DFT results

According to r2SCAN+rVV10, CrF3 (space group I4_132, no. 214) has a volume per atom of 18 Å^3/atom.

According to r2SCAN+U+rVV10, CsMnTiBr6 (space group P312) has a volume per atom of 36 Å^3/atom.

At the DFT-HSE06 level, Li2ZrN2 (space group P-3m1) shows a volume per atom of 10 Å^3/atom.

According to DFT-PBE, CoPtIrAl3 (space group P4mm) has a volume per atom of 13 Å^3/atom.

According to DFT-r2SCAN, Ca4NCl5 (space group C2/m, no. 12) has a volume per atom of 24 Å^3/atom.

At the DFT-r2SCAN level, Li3MoO3F3 (space group R3, no. 146) shows a volume per atom of 10 Å^3/atom.

At the DFT-r2SCAN level, NaPo6Te2 (space group R-3) shows a volume per atom of 36 Å^3/atom.

According to PET-OMAD-S (machine-learned potential), AlB2 (space group P6/mmm, no. 191) has a volume per atom of 8 Å^3/atom.

According to DFT (LDA), face-centered cubic Ti (at 12 gigapascals) has a volume per atom of 15 Å^3/atom. In experiments on Ti (P63/mmc) at ambient pressure, the volume is 17.64 Å³/atom (diffraction).

At the r2SCAN+rVV10 level, NaAl2Se3I (space group Cm, no. 8) shows a volume per atom of 29 Å^3/atom.

At the DFT-r2SCAN level, Cs2CdPdF6 (space group Fm-3m, no. 225) shows a volume per atom of 17 Å^3/atom.

At the DFT-PBE level, Pb2SnF6 (space group Imm2) shows a volume per atom of 18 Å^3/atom.

According to DFT-PBE, NdBi2O4Br (space group P4/mmm, no. 123) has a volume per atom of 19 Å^3/atom. In experiments on it, the volume is 17.78 Å³/atom (diffraction).

According to DFT-r2SCAN, Cu2CdSiSe4 (space group Pmn2_1, no. 31) has a volume per atom of 22 Å^3/atom.

At the DFT-HSE06 level, Fr2Zn3S4 (space group Ibam) shows a volume per atom of 27 Å^3/atom.

According to DFT-r2SCAN, Na2SrSnS4 (space group I-42m) has a volume per atom of 25 Å^3/atom. When Na2SrSnS4 (R3c) is measured, the volume is 24.32 Å³/atom (296 K, diffraction).